Computed values

CaCu9Zn2 in I4_1/amd, tetragonal
functional: r2SCAN
interband ε2 at 3 eV: 8.0
interband ε2 at 5 eV: 4.1

AuAg4 in I4/m, tetragonal, at 5 GPa
functional: HSE06
near-Fermi-level density of states (DOS, window half-width ≈ 0.2 eV): 0.208 states/eV per atom

C20H10N2 in P-1, triclinic, at 4 GPa
functional: r²SCAN+D3(BJ)
longest C–X distance (X = first-shell neighbor): 1.442 Å
relative volume variation: -15.36 %

SrCaAs2O7 in P-1, triclinic, hole-type charge carriers
functional: HSE06 + spin-orbit coupling
remark: The holes are so heavy that they may hop rather than move in bands, which the calculation assumes
(PF/τ)_max (300 K): 4.4 ×10¹⁰ W/(m K² s)
(PF/τ)_max (600 K): 4.8 ×10¹⁰ W/(m K² s)
(PF/τ)_max (900 K): 5.6 ×10¹⁰ W/(m K² s)

LaPdCuSi2 in I-4m2, tetragonal
functional: r2SCAN
mean La Bader volume: 20.6 Å3
mean Pd Bader volume: 19.4 Å3
mean Cu Bader volume: 14.3 Å3
mean Si Bader volume: 17.2 Å3

Ga0.8125Al0.1875As–AlP0.125As0.875 heterointerface, (001) orientation, at the in-plane lattice constant of GaAs
functional: HSE06 + spin-orbit coupling
barrier height for electrons going from Ga0.8125Al0.1875As to AlP0.125As0.875: -0.089 eV
barrier height for holes going from Ga0.8125Al0.1875As to AlP0.125As0.875: 0.528 eV
theoretical Eg(Al0.1875Ga0.8125As): 1.534 eV
theoretical Eg(AlAs0.875P0.125): 1.974 eV

MoTe2(0001) [P6_3/mmc]/InSb(111)A [F-43m] junction
functional: r²SCAN+rVV10
work of separation W_sep: 0.332 J m-2
shortest nearest-neighbour distance across the interface: 3.54 Å

MgZrIrCu in F-43m, cubic
functional: PBEsol
K0: 148 GPa

Cu2HgSiTeS3 in Cm, monoclinic
functional: r2SCAN
Vzz at the Cu nucleus: 1.91 ×10²¹ V/m²
EFG asymmetry parameter η at the Cu site: 0.13
Cu quadrupolar coupling constant CQ (absolute value): 10.2 MHz
max. NQR freq. (Cu): 5.10 MHz
Vzz at the Si nucleus: 0.81 ×10²¹ V/m²

YZn6Ga2 in P4/mmm, tetragonal
functional: r2SCAN
color coordinate L*: 84
a* value: 4
yellowness (b*): 2
CIELAB chroma C*: 5

Mn2Rh3Sb in P-3m1, trigonal
functional: r2SCAN
N(EF) including spin-orbit coupling: 0.25 per eV per atom

V2CSb in P6_3/mmc, hexagonal
functional: r2SCAN
K0: 153 GPa

Na3Bi2Cl9 in P321
functional: r²SCAN + spin-orbit coupling
spin splitting ΔEVB: 0.00 meV
conduction band spin-splitting energy: 110 meV
conduction-band spin-splitting constant α: 0.76 eV Å

ZrSi(010) [Cmcm]/MgO(100) [Fm-3m] junction
functional: r²SCAN+rVV10
remark: this method failed a lab check: work of separation
work of separation W_sep: 0.560 J m-2

TlYIn2Br6 in R3, rhombohedral
functional: r²SCAN+rVV10
NN Y–Br separation: 2.78 Å
NN Tl–Br separation: 3.18 Å
NN In–Br separation: 3.19 Å

La2InO2 in I4/mmm, +1.6% biaxial strain in the (001) plane
functional: r²SCAN+SOC
volume per atom: 24.3 A^3/atom

SrMgCdBr6 in P-31c, trigonal
functional: r²SCAN+rVV10 shifted to the HSE06 gap
refractive index perpendicular to the c axis at 589 nm: 1.89
RI at 589 nm (along c): 1.88

C40 TaSi2 in P6422
functional: r2SCAN
mean Ta Bader volume: 13.8 Å3
mean Si Bader volume: 14.7 Å3

K2TlRhCl8 in P2/m
functional: r²SCAN+rVV10
volume per atom: 27.3 A^3/atom

Ti3N2 in P-3m1
functional: r2SCAN
real part of the dielectric function at 633 nm: -4.8
imaginary part of the relative permittivity at 633 nm: 25

La3Ru4Ga4 in I-43m, cubic
functional: r2SCAN
Ga 4s orbital occupancy per atom: 1.1
gallium 4s band centre (filled states only, Fermi level at zero): -6.60 eV
Ga 4p orbital occupancy per atom: 2.0
gallium 4p band centre (filled states only, Fermi level at zero): -2.39 eV

Ba3Al10TiO20 in C2/m, monoclinic
functional: r2SCAN
rms displacement u_rms of Ba along [100] at T = 298 K: 0.082 Å
RMS atomic displacement (Ba, b axis, 298 K): 0.096 Å
square root of the c-axis mean-square displacement (MSD) of Ba at 298 K: 0.095 Å
rms displacement u_rms of Al along [100] at T = 298 K: 0.067 Å
RMS atomic displacement (Al, b axis, 298 K): 0.064 Å
square root of the c-axis mean-square displacement (MSD) of Al at 298 K: 0.063 Å

H-phase Ti2AlN, +0.5% (0001) biaxial strain
functional: PBEsol
volume per atom: 13.0 A^3/atom

Ba3PtAg in Cmmm
functional: r2SCAN
λ_dip (reflectance): 440 nm
reflectivity at the dip: 23 %

CsTl2TmCl6 in R3
functional: r²SCAN+rVV10
remark: 4f levels left out
energy above the hull (EAH): 55 meV per atom
crystallographic density Dx: 4.57 g cm⁻³
ΔHf (incl. SOC): -1.999 eV/atom

ordered In1.5Ga0.5O3 in Ia-3, cubic, vacant In site (Va_In), at the allowed chemical potentials that minimize its formation energy
functional: r²SCAN with HSE06 band edges
defect formation energy of the +3 charge state for EF at the valence band edge: 2.93 eV
defect formation energy of the +2 charge state for EF at the valence band edge: 3.06 eV
defect formation energy of the +1 charge state for EF at the valence band edge: 4.01 eV
defect formation energy of the 0 charge state for EF at the valence band edge: 5.34 eV
defect formation energy of the -2 charge state for EF at the valence band edge: 9.11 eV
defect formation energy of the -3 charge state for EF at the valence band edge: 11.27 eV

orthorhombic tridymite (silicon(IV) oxide) in C222_1, orthorhombic
functional: HSE06
theoretical min. direct gap: 7.430 eV
experimental value: SiO2 (P42/mnm): optical gap 8.75 eV (single crystal, 290 K, optical absorption threshold)

Fr2MnV2O6Br2 in Cmm2, orthorhombic
functional: r²SCAN+U
mean Fr Bader volume: 41.5 Å3
mean Mn Bader volume: 12.6 Å3
mean V Bader volume: 7.9 Å3
mean O Bader volume: 18.6 Å3
mean Br Bader volume: 38.7 Å3

NbRu in Cmmm
functional: HSE06
volume per atom: 15.6 A^3/atom
experimental value: NbRu (P4/mmm): volume 15.88 Å³/atom (diffraction)

(20-1) Ta12MoO33 surface in C2, monoclinic
functional: r2SCAN
remark: may be polar
specific surface energy: 1.18 J m-2

MnFe2Ge3 in Cmmm
functional: r2SCAN
remark: metallic, and in good metals electrons carry most of the heat
Pugh ratio (K/G): 1.47
vl: 5.28 km/s
transverse elastic wave velocity vt: 3.16 km/s
average sound speed v_avg: 3.49 km/s
ΘD: 424 K
minimum lattice thermal conductivity κ_min: 1.1 W m-1 K-1

Mg3W2Mo3N10 in P6_3/mmc, hexagonal
functional: r2SCAN
volume per atom: 9.6 A^3/atom